Computed values

| formula | space group | case | experiment | method | remark | result |
|---|---|---|---|---|---|---|
| monoclinic Pd<sub>2</sub>GeSi | P2<sub>1</sub> | (100) surface, slab thickness = 14.8 Å | - | HSE03 | - | DOS within ~0.2 eV of E<sub>F</sub> 0.298 states/eV per atom |
| AgAuSn8 | C222 | -1% biaxial strain in the (100) plane | - | r2SCAN | - | DOS within ~0.2 eV of E<sub>F</sub> 0.438 states/eV per atom; mean biaxial stress (tension positive) -0.845 GPa |
| hexagonal Nb<sub>2</sub>PtAl<sub>3</sub> | P6<sub>3</sub>/mmc | (10-10) surface, slab thickness = 9.0 Å | - | BEEF-vdW | - | DOS within ~0.2 eV of E<sub>F</sub> 0.675 states/eV per atom |
| hexagonal Sc<sub>2</sub>S | P6<sub>3</sub>mc | pressurized to 3 GPa | - | HSE06 | - | DOS within ~0.2 eV of E<sub>F</sub> 0.640 states/eV per atom |
| tetragonal W<sub>7</sub>Ge | I4/mmm | in the unit cell of V<sub>7</sub>Ge | - | SOGGA11 | - | DOS within ~0.2 eV of E<sub>F</sub> 0.465 states/eV per atom |
| tetragonal Sc<sub>2</sub>VZnN | P4/mmm | - | - | PBEsol+SOC | - | DOS within ~0.2 eV of E<sub>F</sub> 0.541 states/eV per atom; largest atomic spin magnetic moment 1.155 Bohr magnetons; magnitude of the largest atomic orbital magnetic moment 0.020 Bohr magnetons |
| tetragonal KCu<sub>4</sub>S<sub>3</sub> | P4/mmm | +1% (001) biaxial strain | - | HSE06 | doubtful: the k-mesh, or the interpolation on it, may be too coarse | DOS within ~0.2 eV of E<sub>F</sub> 0.361 states/eV per atom; energy relative to the unstrained structure 1.128 meV/atom; mean biaxial stress (tension positive) 0.436 GPa |
| orthorhombic Sr<sub>2</sub>Ru<sub>4</sub>Si<sub>2</sub>AsP | Amm2 | - | - | PBEsol | - | DOS within ~0.2 eV of E<sub>F</sub> 0.469 states/eV per atom |
| Sr2Pt3Sn | R-3m | - | - | HSE06 | - | DOS within ~0.2 eV of E<sub>F</sub> 0.397 states/eV per atom |
| MoAlSi | Fdd2 | on the lattice of TaAlSi | - | r2SCAN | - | DOS within ~0.2 eV of E<sub>F</sub> 0.650 states/eV per atom; Drude plasma energy ħω_p averaged over directions 3.325 eV; mean ρ<sub>0</sub> × λ over crystal directions 15.40 10⁻¹⁶ Ω m² |
| SbB2NAs2 | Imm2 | - | - | rev-vdW-DF2 | - | DOS within ~0.2 eV of E<sub>F</sub> 0.244 states/eV per atom |
| monoclinic TiMn<sub>2</sub>S<sub>6</sub> | C2/m | pressurized to 4 GPa | - | rev-vdW-DF2+SOC | - | DOS within ~0.2 eV of E<sub>F</sub> 0.390 states/eV per atom; largest atomic spin magnetic moment 2.486 Bohr magnetons; magnitude of the largest atomic orbital magnetic moment 0.004 Bohr magnetons |
| orthorhombic MoRu<sub>3</sub>RhAl<sub>3</sub> | Amm2 | - | - | BLYP | - | DOS within ~0.2 eV of E<sub>F</sub> 0.325 states/eV per atom |
| tetragonal CuMnAs | P4/nmm | (001)-plane biaxial strain: -3%, cell clamped out of plane | CuMnAs (tetragonal Cu2Sb type, P4/nmm): ordered moment 3.6 μB (film, for Mn, 300 K, neutron diffraction) | MS-B86bl | not the ground state | DOS within ~0.2 eV of E<sub>F</sub> 0.525 states/eV per atom; degree of spin polarisation around E<sub>F</sub> -8.21 %; largest atomic spin magnetic moment 2.941 Bohr magnetons |
| trigonal Mo<sub>2</sub>Ge | P-31m | - | - | LDA | - | DOS within ~0.2 eV of E<sub>F</sub> 0.589 states/eV per atom |
| tetragonal Ni<sub>2</sub>Cu<sub>2</sub>Al | I4/mmm | - | - | PBEsol | - | DOS within ~0.2 eV of E<sub>F</sub> 0.438 states/eV per atom |